At the r2SCAN meta-GGA level, Ba2Li (space group I4/mcm, tetragonal) shows a cell volume per atom of 52.8 Å³/atom.

At the r2SCAN meta-GGA level, Pu2Te4O11Cl2 (space group P-1) shows a cell volume per atom of 18.6 Å³/atom. As measured, Pu2Te4O11Cl2 (P-1) has a volume of 18.07 Å³/atom (100 K, diffraction).

According to HSE06 hybrid DFT, ScRh4In3 (space group R-3m) has a cell volume per atom of 16.3 Å³/atom.

At the r2SCAN meta-GGA level, FePd4ZnGa2 (space group P4/mmm, tetragonal) shows a cell volume per atom of 14.2 Å³/atom.

According to vdW-DF2, GaIn4As3P2 (space group R3m, rhombohedral) has a cell volume per atom of 29.6 Å³/atom.

At the r2SCAN meta-GGA level, Ca2CuO2Cl (space group R-3m, rhombohedral) shows a cell volume per atom of 18.0 Å³/atom.

At the r2SCAN meta-GGA level, K2Na2STe (space group P4mm, tetragonal) shows a cell volume per atom of 30.3 Å³/atom.

According to HSE06 hybrid DFT, BiInTe (space group P-3m1, trigonal) has a cell volume per atom of 37.8 Å³/atom.

According to r2SCAN meta-GGA, Ta4CoNi (space group P4/mcc, tetragonal) has a cell volume per atom of 15.4 Å³/atom.

According to r2SCAN meta-GGA, ErPt (space group Pnma, orthorhombic) has a cell volume per atom of 21.2 Å³/atom.

At the r2SCAN meta-GGA level, Ba5As3 (space group P6_3/mcm, hexagonal) (biaxially strained by +4.5% in the (0001) plane) shows a cell volume per atom of 39.5 Å³/atom.

According to r2SCAN meta-GGA, Y2TaRu5B2 (space group P4/mbm) has a cell volume per atom of 14.4 Å³/atom.

According to r2SCAN meta-GGA, MoTcB4 (space group Pmmn, orthorhombic) has a cell volume per atom of 9.2 Å³/atom.

According to r2SCAN+rVV10, RbSrCl3 (space group Pm-3m, cubic) has a cell volume per atom of 35.2 Å³/atom.

At the r2SCAN+rVV10 level, MgZnTe2 (space group Pmc2_1, orthorhombic) shows a cell volume per atom of 30.8 Å³/atom.

According to vdW-DF3-opt1, Mg3CdO4 (space group Pmmm, orthorhombic) (uniaxial strain ∥ [100]: +0.75%) has a cell volume per atom of 10.5 Å³/atom.

At the r2SCAN meta-GGA level, Tm2Cu2Pb (space group Cmmm) shows a cell volume per atom of 20.8 Å³/atom.

At the r2SCAN meta-GGA level, Lu2WO6 (space group P42/mnm) shows a cell volume per atom of 12.9 Å³/atom. When Lu2WO6 (P2/c) is measured, the volume is 11.96 Å³/atom (300 K, diffraction).

According to r2SCAN meta-GGA, D022 TaNi3 has a cell volume per atom of 12.0 Å³/atom. Experimentally, TaNi3 (I4/mmm) has a volume of 12.26 Å³/atom (diffraction).

At the PET-MAD-S 1.6+D3(BJ) (machine-learned potential) level, La2SeSAt2 (space group Cm) shows a cell volume per atom of 37.5 Å³/atom.

According to DFT-LDA, CdSnZn2Te4 (space group I-4, tetragonal) (uniaxial strain ∥ [001]: -0.75%) has a cell volume per atom of 31.7 Å³/atom.

At the GGA-PBEsol level, MnGa2S4 (space group I-4, tetragonal) (biaxially strained by +1.5% in the (001) plane) shows a cell volume per atom of 21.3 Å³/atom. In the lab, unstrained MnGa2S4 (C2/c) shows a volume of 20.77 Å³/atom (diffraction).

According to r2SCAN+rVV10, K3La2HoTe6 (space group C2/m, monoclinic) has a cell volume per atom of 37.1 Å³/atom.

At the optPBE-vdW level, Sn3S2Te (space group P-3m1) shows a cell volume per atom of 28.0 Å³/atom.

According to r2SCAN meta-GGA, Y2Au4Al (space group R-3m, rhombohedral) has a cell volume per atom of 21.2 Å³/atom.

According to HSE06 hybrid DFT, Sn6Si3Ge (space group R3m, rhombohedral) (at p = 3 GPa) has a cell volume per atom of 27.6 Å³/atom.

At the r2SCAN meta-GGA level, Yb8Tl3 (space group P-1) shows a cell volume per atom of 30.5 Å³/atom. When it is measured, the volume is 32.38 Å³/atom (diffraction).

According to r2SCAN meta-GGA, RaZrN2 (space group P4/nmm) has a cell volume per atom of 19.1 Å³/atom.

According to GGA-PBEsol, Pd7CuAu (space group Cm, monoclinic) has a cell volume per atom of 14.5 Å³/atom.

At the MACE-MPA-0 (machine-learned potential) level, Hf5Zn3 (space group P4/mmm, tetragonal) (biaxially strained by -2% in the (001) plane) shows a cell volume per atom of 19.2 Å³/atom.

At the r2SCAN meta-GGA level, Li2CuBr3 (space group Imm2, orthorhombic) shows a cell volume per atom of 24.1 Å³/atom.

At the optB86b-vdW level, InSiS3 (space group P-31m, trigonal) shows a cell volume per atom of 21.9 Å³/atom.